With hybrid DFT (HSE06), we obtain for OsCl$_{2}$F$_{3}$ (P-1) a calculated bandgap of 2.56 eV.
Calculations on Sm2Mg2NiCuBi4 (Pmm2) with HSE06+D3 (remark: 4f levels left out) yield a calculated bandgap of 0.00 eV.
Calculations on Ca(SCN)$_{2}$ (C2/c) with hybrid DFT (HSE06) yield a calculated bandgap of 4.59 eV.
With DFT (PBEsol), we obtain for ordered KCaSb$_{0.5}$As$_{0.5}$ (P4mm) a calculated bandgap of 1.49 eV.
With r²SCAN0, we obtain for ordered Ag$_{2}$CdSn$_{0.5}$Ge$_{0.5}$S$_{4}$ (Pm) a calculated bandgap of 2.50 eV.
With DFT (PBE), we obtain for Na$_{2}$SrGeS$_{4}$ (R3c) a calculated bandgap of 2.55 eV. In the lab, Na2SrGeS4 (R3c) shows a band gap of 3.8 eV (powder, optical absorption edge).
Calculations on RbNaLiCuTe2 (P-4m2) with HSE06+D3 yield a calculated bandgap of 2.18 eV.
Calculations on y-Y$_{2}$Si$_{2}$O$_{7}$ with DFT (r2SCAN) yield a calculated bandgap of 5.27 eV.
Calculations on BaCdPF (P4/nmm) with hybrid DFT (HSE06) yield a calculated bandgap of 1.87 eV.
With DFT (r2SCAN), we obtain for TiZn$_{2}$Al (P4/mmm) a calculated bandgap of 0.00 eV.
With r²SCAN+rVV10, we obtain for a (10-10)-oriented CaCu$_{2}$Si surface (P6$_{3}$/mmc) (10.5 Å film) a calculated bandgap of 0.00 eV.
Calculations on Rb$_{3}$K$_{4}$O$_{4}$ (Amm2) with hybrid DFT (HSE06) yield a calculated bandgap of 0.00 eV.
Calculations on KAl$_{2}$(PO$_{4}$)$_{2}$F·4H$_{2}$O (Pba2) with r²SCAN+rVV10 yield a calculated bandgap of 5.73 eV.
With DFT (r2SCAN), we obtain for Cu2Au6Ga (P42/mnm) a calculated bandgap of 0.00 eV.
Calculations on TiBe$_{3}$Cd$_{4}$Sn$_{8}$P$_{16}$ (I-4) with hybrid DFT (HSE06) yield a calculated bandgap of 0.90 eV.
With DFT (r2SCAN), we obtain for Y2PdZn3 (Pmm2) a calculated bandgap of 0.00 eV.